First-principles data

1. NiNb₂P [No. 11]: r2SCAN elastic tensor component C44 152 GPa, elastic tensor component C55 116 GPa, elastic tensor component C66 123 GPa, elastic tensor component C15 -5.1 GPa, elastic tensor component C25 -6.7 GPa, elastic tensor component C35 28.1 GPa
2. SnH3Cl [Cmc21]: HSE06+D3 calculated band gap 5.71 eV
3. Ni₃Pt₂Mo₃Mn₂ [No. 123], (110) plane strained biaxially by +2%: MACE-MPA-0 (machine-learned potential) mean atomic volume 14.1 A^3/atom
4. Cu2InAlO4 [P2/m]: r2SCAN m_e* 0.57 m₀
5. Zn₃Pd₂Sr [No. 191]: r2SCAN defect-free London length λ_L calculated with r2SCAN, including the spin-orbit correction if any 38 nm, ξ_0 (clean limit, r2SCAN + any SOC correction) 3448 nm, λ × mean-squared phonon energy from r2SCAN (SOC correction included, if any) 71 meV², ω_log (r2SCAN, with any SOC correction) 11.9 meV
6. NdTiTaO6 [Pna21]: r2SCANh ion-clamped dielectric constant 4.87, lowest optical phonon frequency at Γ 56 cm^-1, highest Γ-point phonon frequency including LO–TO splitting 871 cm^-1
7. BaCuAgSn2 [I-4m2]: r2SCAN L* value 73, a* coordinate in CIELAB color space -1, CIELAB b* -3, chroma in the CIE L*a*b* colour space 4
8. F-43m InSb(110) on Fd-3m Ag2MoO4(110): r2SCAN+rVV10 work of separation per unit area 0.88 J/m2, shortest nearest-neighbor distance across the interface 2.07 Å, interfacial dipole -0.34 eV
9. CoNi2Cu [Pmmm]: r2SCAN real part of the dielectric function at 633 nm -15, Im(ε) at 633 nm 20
10. KLiYF5 [P21/c], F vacancy, site 4e at 0.04 0.51 0.82: HSE06 charge-state transition level (0/+) referenced to the VBM 7.56 eV, donor ionization energy (0/+) 2.00 eV, acceptor ionization energy (-/0) 8.76 eV, charge-state transition level (-/0) under the CBM 0.81 eV
11. ZnPr₂BaO₅ [No. 140]: r2SCAN formation energy -3.00 eV atom⁻¹
12. EuKPSe₄ [No. 11]: PBE length of lattice vector a 6.940 Å, b-axis lattice constant 6.974 Å, length of lattice vector c 9.247 Å, unit-cell angle β 107.29 deg; vs experimental value: a = 6.847, b = 6.952, c = 9.044 Å (crystal structure refinement, on the paper's own axes)
13. VCa₂O₃ [No. 71]: r2SCAN+U B_0 134 GPa
14. A15 AlV₃: r2SCAN V_zz(V) 2.05 ×10²¹ V/m², electric field gradient asymmetry η at the vanadium nucleus 0.93, absolute value of the nuclear quadrupole coupling constant of vanadium 2.58 MHz, V NQR frequency ν_NQR (highest line) 0.501 MHz, V_zz(Al) 0.38 ×10²¹ V/m², electric field gradient asymmetry η at the aluminum nucleus 0.00
15. ZnSc2S4 [Fd-3m]: r2SCAN B_0 82 GPa
16. AlGaNSb [No. 26]: TASK DOS within ~0.2 eV of E_F 0.143 states/eV per atom
17. Sn₄AsSe₇ [No. 8]: r2SCAN+rVV10 mean Bader charge on tin atoms 1.09 e, mean Bader charge on arsenic atoms 0.58 e, mean Bader charge on selenium atoms -0.71 e
18. Fe₅₆Nb₁₆Si₁₆P₁₂ metallic glass: r2SCAN (remark: a learned potential made the glass) volumetric mass density 7.02 g/cc
19. Nb₄Ge₂CN [No. 164]: r2SCAN elastic tensor component C11 286 GPa, elastic tensor component C12 157 GPa, elastic tensor component C13 169 GPa, elastic tensor component C33 307 GPa, elastic tensor component C44 168 GPa, elastic tensor component C14 0.2 GPa
20. TlSbF₄ [No. 5], (001) plane strained biaxially by -1%: r2SCAN mean atomic volume 19.3 A^3/atom; vs experimental value: unstrained TlSbF4 (P21/c): volume 18.04 Å³/atom (diffraction)
21. Na₃CrBO₇P [No. 11]: HSE06 maximum magnitude of the atomic-sphere moment μ(Cr) 2.46 Bohr magnetons
22. La2O2Te [I4/mmm], at 600 K: r2SCAN median mean free path of heat carriers 10 nm, median group velocity v_g of the heat carriers 2.3 km s⁻¹, median relaxation time of heat-carrying phonons 5.1 ps
23. In₃Pd₇ [No. 12]: r2SCAN mean Bader charge on palladium atoms -0.34 e, mean Bader charge on indium atoms 0.78 e
24. Al₆Sr₂O₁₁ [No. 58], neutral vacancy on the Al sublattice, Wyckoff site 8h, x = 0.01, y = 0.43, z = 0.32, aluminum-rich growth: r2SCAN defect formation energy without geometry optimisation 13.42 eV, ΔM_net 1 Bohr magnetons